tetragonal BePt2Mn [P4/mmm] by DFT (r2SCAN) → largest site-resolved magnetic moment 4.01 μ_B, magnetisation μ0M 0.00 T, Fermi-level spin polarization magnitude 0.0 %, ferromagnetic stabilization energy relative to the lowest competing magnetic order -219 meV per magnetic atom
monoclinic WZnPb2O6 [Cm] by r²SCAN+rVV10 → net spin moment 0.00 μB/atom
monoclinic Sc2KCsO4 [Pm] by hybrid DFT (HSE06) → calculated Eg 4.62 eV
USi [Pnma] by DFT (PBE) → crystal density 11.27 g cm⁻³, signed distance to the hull of all other phases (positive above) 145 meV/atom, energy of cohesion 5.63 eV per atom, electronic DOS g(EF) 1.66 per eV per atom; vs expt.: density = 10.4 g/cm³ (ζ, orthorhombic)
orthorhombic LuO2H [Pnma] by hybrid DFT (HSE06) → calculated Eg 6.55 eV
tetragonal Nb2Ta [I4/mmm], keeping the TaMo2 lattice by DFT (PBEsol) → bulk resistivity at room temperature 13.3 μΩ cm
2H-WSe2 [P63/mmc] by GFN1-xTB (tight binding) → elastic stiffness c33 77.40 GPa, elastic stiffness c44 17.52 GPa, polycrystalline Poisson's ratio ν (Hill average) 0.207; vs expt.: WSe2 (2H, P63/mmc): C33 = 52.1 GPa (few layers, 300 K, Raman spectroscopy with linear chain analysis), C44 = 18.6 GPa (few layers, 300 K, Raman spectroscopy with linear chain analysis)
Ir3InB [Pm-3m] by the learned potential PET-MAD, at its own relaxed structure and not DFT's → V0 (MLIP-relaxed structure) 14.16 Å3/atom, MLIP formation energy (MLIP-relaxed structures) -0.172 eV per atom, ΔE_MLIP vs. competing phases (all phases MLIP-relaxed) 81 meV/atom